As measured, ZrO2 (P21/c) has a volume of 11.74 Å³/atom (diffraction). rigid-ion Morse (force field) gives rutile-type ZrO2 [P42/mnm, tetragonal] a mean atomic volume of 13 Å^3/atom. HSEsol gives RaBaTi2Se6 [Pmn21] a mean atomic volume of 26 Å^3/atom. PET-OMAD-S (machine-learned potential) predicts that LuYO3 [P3m1] has a frequency of the lowest Γ-point optical mode (negative values denote imaginary frequencies) of 92.32 cm⁻¹. hybrid DFT (HSE06) gives alpha-Ca3Al2N4 a calculated minimum direct energy gap of 3.50 eV. hybrid DFT (HSE06) predicts that NaAgO [F-43m] has a calculated band gap E_g of 0.2 eV. DFT-PBE predicts that MnCr(BO3)2 [P-1] has an enthalpy of formation of -2.1 eV per atom. DFT-PBEsol predicts that SiGe2N4 [P21/m, monoclinic] (at 4 gigapascals) has a mean atomic volume of 11 Å^3/atom. DFT (LDA) gives LiBaAs [P-6m2, hexagonal] (at 0.5 gigapascals) a mean atomic volume of 25 Å^3/atom. DFT (LDA) gives a freestanding sheet of MoTe2 (parallel-stacked bilayer, Te on top of Te) a bilayer E_bind per unit area of 0.081 J m⁻². DFT (r2SCAN) predicts that K2RuNbO6 [P4/mmm] has a density of 5.00 g/cm³, a decomposition energy (negative if stable) of 23 meV atom⁻¹ and a crystal binding energy relative to isolated atoms of 5.22 eV per atom. PET-OMat-S (machine-learned potential) predicts that a substitutional Al dopant (site 1 of 2) in R8 Ge (1 in every 32 substituted) has a substitution energy E_sub of 0.1 eV. DFT-PBE gives MnSbSe2I [C2/m, monoclinic] a calculated minimum direct energy gap of 0.78 eV. AMSET in r2SCAN with spin-orbit coupling predicts that TlErTe2 [R-3m] (temperature: 600, carriers: holes, doping: 19) has a p-type Seebeck coefficient S (10¹⁹ cm⁻³, 600 K, AMSET) of 193 μV K⁻¹. r2SCAN, from the Fermi surface gives SrPd3Ga2 [P6/mmm] an average plasma frequency ω_p of 4.88 eV. r2SCAN+rVV10 gives Pb2Bi2Se5 [P-3m1, trigonal] a calculated band gap E_g of 0.7 eV. DFT-PBE predicts that ZrS2 [P63mc, hexagonal] has a net magnetic moment μ of 0.0 Bohr magnetons per atom.